Calculated properties

When hexagonal Ta2GaN in P63/mmc, no. 194 is calculated with DFT (r2SCAN), the crystallographic density Dx is 13.60 g/cm3, the energy above the lowest-energy combination of other phases is 131 meV/atom, the cohesive energy (E_coh) is 6.56 eV/atom and the DOS at EF is 0.29 per eV per atom. When K on Ba's site in Ba3Zr2O7 in I4/mmm (site 4e at 0 0 0.19, in the growth that favours it most) is calculated with r2SCAN with HSE06 band edges, the formation energy for EF in the middle of the band gap is -0.48 eV. We ran hybrid DFT (HSE06) on B1 LiH and found that its calculated smallest direct gap is 3.96 eV. We ran HSE06 + spin-orbit coupling on CB electrons in orthorhombic Ba(BF4)F in Pmn21, no. 31 and found that its peak τ-scaled power factor σS²/τ at room temperature is 3.1 ×10¹⁰ W/(m K² s), its peak τ-scaled power factor σS²/τ at 600 K is 8.5 ×10¹⁰ W/(m K² s) and its peak τ-scaled power factor σS²/τ at 900 K is 15 ×10¹⁰ W/(m K² s). We ran DFT (r2SCAN) on a (1 0 1)-oriented surface of orthorhombic YBe2B4O8(BO3) in Pna21, no. 33 (remark: may be polar) and found that its surface energy is 1.52 J/m^2. We ran r2SCAN+rVV10 on Tl3ErBi2S6 in C2/m and found that its effective mass of electrons at an angle of 10° to [10−1] is 0.23 mₑ, its effective mass of electrons at an angle of 16° to [101] is 0.33 mₑ and its conduction-band effective mass along b is 0.34 mₑ. We ran DFT (r2SCAN) on tetragonal MgNi4Zn3 in P4/mmm, no. 123 (remark: metallic, and in good metals electrons carry most of the heat) and found that its Pugh's ratio B/G is 2.28, its longitudinal wave velocity is 5.44 km/s, its shear sound velocity is 2.87 km/s, its Debye velocity is 3.20 km/s, its T_Debye is 417 K and its amorphous limit of the lattice thermal conductivity is 1.2 W/(m K). When NaS in P-6m2 is calculated with DFT (PBEsol), the lowest optical-branch frequency at the BZ center (negative for an imaginary mode) is 60.64 cm^-1. We ran HSE06 + spin-orbit coupling on CB electrons in hexagonal CsPb(CO3)F in P-6m2, no. 187 and found that its thermoelectric power (TEP) at 900 K with doping of 1e+18 per cubic centimetre is -682 uV/K, its thermoelectric power (TEP) at 900 K with doping of 1e+19 per cubic centimetre is -484 uV/K, its thermoelectric power (TEP) at 900 K with doping of 1e+20 per cubic centimetre is -290 uV/K and its thermoelectric power (TEP) at 900 K with doping of 1e+21 per cubic centimetre is -129 uV/K. When orthorhombic K2PbO3 in Cmc21, no. 36 is calculated with DFT (r2SCAN), the Vzz at the K nucleus is -0.57 ×10²¹ V/m², the η of the EFG at K is 0.40, the magnitude of the K quadrupole coupling constant is 0.836 MHz, the K NQR frequency ν_NQR (highest line) is 0.429 MHz, the Vzz at the Pb nucleus is -20.6 ×10²¹ V/m² and the η of the EFG at Pb is 0.29. We ran revPBE+D3 on Fe3Si in Fm-3m and found that its μ_spin(Fe) is 2.49 Bohr magnetons. When it is measured, the ordered moment is 1.35 μB (DO3 ordered, for Fe, polarized neutron diffraction). When a rhombohedral Rh2S3(11-26) slab in R-3, no. 148 is calculated with DFT (r2SCAN), the surface energy is 0.83 J/m^2. When Nb3Al2 in P4/mbm is calculated with vdW-DF-C09 (remark: doubtful: it includes the strain energy of another functional's geometry), the E_f is -0.21 eV/atom. When tetragonal Mn11Si9N20 in I-4, no. 82 is calculated with DFT (r2SCAN), the bulk modulus B0 is 188 GPa. When BaHf2O5 in C2/m is calculated with DFT (r2SCAN), the mh* (∥ b) is 3.2 mₑ and the hole eff. mass (c direction) is 3.3 mₑ. We ran r2SCAN+rVV10 on rhombohedral FrBiS2 in R-3m, no. 166 and found that its atomic volume is 30.9 Å3/atom. When cubic TaAlCo4 in F-43m, no. 216 is calculated with DFT (LDA) (remark: doubtful: it includes the strain energy of another functional's geometry), the E_f is -0.33 eV/atom. We ran DFT (r2SCAN) on Sc3HgN in Pm-3m and found that its shear modulus of elasticity is 95 GPa and its elastic modulus is 225 GPa. When orthorhombic LiInSe2 in Pna21, no. 33 is calculated with r2SCAN+rVV10, the distance to the convex hull is 0.0 meV/atom, the cohesive energy (E_coh) is 3.44 eV/atom and the crystallographic density Dx is 4.48 g/cm3. Experiment gives it a density of 4.47 g/cm³ (orthorhombic). We ran r2SCAN+U shifted to the HSE06 gap on rhombohedral Sr3YFeO6 in R-3c, no. 167 and found that its direct absorption onset at α = 1 μm⁻¹ is 3.67 eV, its calculated onset–gap separation (E_onset − E_gap) is 0.25 eV, its direct absorption onset at α = 10 μm⁻¹ is 4.11 eV, its optical absorption coefficient for vertical transitions at a wavelength of 589 nm is 0.00 per μm and its ideal solar cell efficiency for a 0.5 μm thick absorber with direct absorption only is 0.8 %. When Sc4Co3 in R-3m is calculated with DFT (r2SCAN), the ħω_p is 2.14 eV, the √⟨v_F²⟩ is 2.98 ×10⁵ m/s, the electrical resistivity times electron MFP is 34.9 ×10⁻¹⁶ Ω m², the lowest plasma frequency ωp is 2.10 eV, the largest principal plasma frequency is 2.16 eV and the ρλ product along the best axis is 33.4 ×10⁻¹⁶ Ω m². When a BaNb4O6(100) [P4/mmm] contact to BiInO3(110) [Pna21] is calculated with r2SCAN+rVV10 with HSE06 band edges (remark: this method failed a lab check: a barrier's change between two metals on one substrate), the hole barrier height is 2.37 eV. When an orthorhombic Ag2SnTe3(1 1 0) slab in Cmc21, no. 36 (20.2 Å slab) is calculated with DFT (PBEsol), the surface ionisation energy is 4.89 eV. We ran r2SCAN+rVV10 on Ca(N2H4)2(BH4)2 in C2/m and found that its elastic tensor component C11 is 36.2 GPa, its elastic tensor component C12 is 11.9 GPa, its elastic tensor component C13 is 10.6 GPa, its elastic tensor component C22 is 41.6 GPa, its elastic tensor component C23 is 16.3 GPa and its elastic tensor component C33 is 33.1 GPa.